Calculated properties

* Y3CuAl4 (Pmmn): DFT-r2SCAN 4d-projected electron count per Y site in the occupied bands 2.1, mean energy of the filled yttrium 4d states measured from the Fermi level -1.82 eV, 3d-projected electron count per Cu site in the occupied bands 9.7, mean energy of the filled copper 3d states measured from the Fermi level -3.62 eV, 3p-projected electron count per Al site in the occupied bands 2.4, mean energy of the filled aluminum 3p states measured from the Fermi level -2.48 eV
* Cs3SnTe3 (C2/c): r2SCAN+rVV10 κL along the highest-κ direction at room temperature (r2SCAN, BTE) 0.34 W m-1 K-1
* Ca2Pt8Si (Amm2): DFT-r2SCAN average Ca Bader charge 1.50 e, average Pt Bader charge -0.60 e, average Si Bader charge 1.83 e
* Pt8Ag (P-31m): DFT-r2SCAN volume 15.4 A^3/atom
* trigonal Se (P3121), +4.5% biaxial strain in the (0001) plane: r2SCAN+D3(BJ) c lattice constant 4.937 angstrom, ρ 4.522 g/cc, mean nearest-neighbour (NN) spacing 2.371 angstrom, shortest Se–neighbor distance in the first coordination shell 2.371 angstrom, longest Se–X distance (X = first-shell neighbor) 2.371 angstrom, out-of-plane strain ε⊥ for the (0001) orientation -1.667 % [experiment: unstrained Se (hexagonal-rhombohedral, gray, P3121): density 4.8 g/cm³; unstrained Se (trigonal A8, P3121): a = 4.364, c = 4.959 Å (298 K)]
* SrLaMnRuO6 (Pc): r2SCAN+U spin splitting between the valence band edges 0.86 eV, energy of the other spin channel's band edge above the conduction band minimum 1.99 eV
* (10-2)-oriented SmMoO4F surface (P21/c), top layer O, then F and 2 O, from the bulk band edges: DFT-HSE06 (remark: 4f levels left out) surface IP 8.82 eV
* Sb2Te3(0001) (R-3m) with a CaMg2Bi2(0001) (P-3m1) overlayer: r2SCAN+rVV10 separation work 0.43 J m⁻², shortest interfacial contact distance 2.98 angstrom
* AlMoO4 (C2/m), temperature: 300, mass of: Mo, mass: 183.8: Boltzmann equation in r2SCAN, with Mo's mass set to 183.8 wave-like tunneling fraction of the lattice thermal conductivity at room temperature from the Boltzmann transport equation in r2SCAN with the mass of one element altered 2.20 %, four-phonon contribution to the total scattering rate of heat-carrying phonons at room temperature with one element's mass modified (BTE, r2SCAN) 3.3 %, mean free path Λ50 at which the normalized cumulative κ_lat reaches 0.5 (r²SCAN BTE, one element's mass modified, T = 300 K) 55.7 nm, BTE-calculated LTC along the a axis at room temperature using r2SCAN with one element assigned a different mass 19.56 W m-1 K-1, phonon thermal conductivity along the b axis at room temperature from r²SCAN Boltzmann transport calculations with the mass of one atomic species modified 35.02 W m-1 K-1, c-axis lattice thermal conductivity at room temperature from the Boltzmann transport equation in r2SCAN with the atomic mass of one element altered 20.85 W m-1 K-1
* NbMo (Cmmm): DFT-r2SCAN volume 16.7 A^3/atom
* ordered MoSe1.75S0.25 (R3m), As replacing Se (AsSe) (site 3 of 3), 1 in 14: HSE06+D3(BJ) theoretical largest gap near EF 0.468 eV, theoretical electronic gap between occupied and empty levels 0.000 eV
* cadmium thioaluminate (CdAl2S4) (P-42m): MACE-MPA-0 (machine-learned potential) volume 23.1 A^3/atom [experiment: CdAl2S4 (I-4): volume 22.82 Å³/atom (diffraction)]